We ran vdW-DF on trigonal BaSr4Ta2Nb2O15 [P3m1] (remark: doubtful: it includes the strain energy of another functional's geometry) and found that its formation energy is -3.25 eV per atom. When trigonal Co2Zn2O2TeSe [P3m1] (superlattice with a 1 + 1 repeat) is calculated with GGA-PBEsol, the formation energy is -0.29 eV per atom. When trigonal ThRuI [P-3m1] is calculated with r2SCAN+rVV10, the formation energy is -0.83 eV per atom. When Al4AsSb3 [P-4m2] is calculated with GGA-PBEsol, the formation energy is -0.17 eV per atom. We ran GGA-PBE on hexagonal La2O2S [P-3m1] and found that its formation energy is -3.16 eV per atom. Measurements on it find a formation enthalpy of -1724 kJ/mol, or -3.573 eV/atom (powder, average of compiled experimental values). When orthorhombic VO(OH)2 [Amm2] is calculated with r2SCAN+rVV10, the formation energy is -1.86 eV per atom. When monoclinic NaSbS2 [C2/c] is calculated with r2SCAN+rVV10, the formation energy is -0.81 eV per atom. We ran r²SCAN on orthorhombic Zn2PBr [Pna21] and found that its formation energy is -0.57 eV per atom. When cubic BeCo2O4 [Fd-3m] is calculated with r²SCAN, the formation energy is -1.79 eV per atom. When orthorhombic SrMnHf2O6 [Pmc21] is calculated with r²SCAN, the formation energy is -3.29 eV per atom. When orthorhombic TiWO2F6 [Amm2] is calculated with r2SCAN+rVV10, the formation energy is -3.14 eV per atom. We ran r²SCAN on trigonal Th3Cu4Sn2 [P-3m1] and found that its formation energy is -0.36 eV per atom. When rhombohedral NaLa2Zn5I2 [R-3m] is calculated with r²SCAN, the formation energy is -0.76 eV per atom. When triclinic Li2SrBeF6 [P1] is calculated with HSE, the formation energy is -3.44 eV per atom. We ran r²SCAN on orthorhombic CoPdGe2 [Pmc21] and found that its formation energy is -0.25 eV per atom. We ran r²SCAN on orthorhombic ZrAu4 [Pnma] and found that its formation energy is -0.46 eV per atom.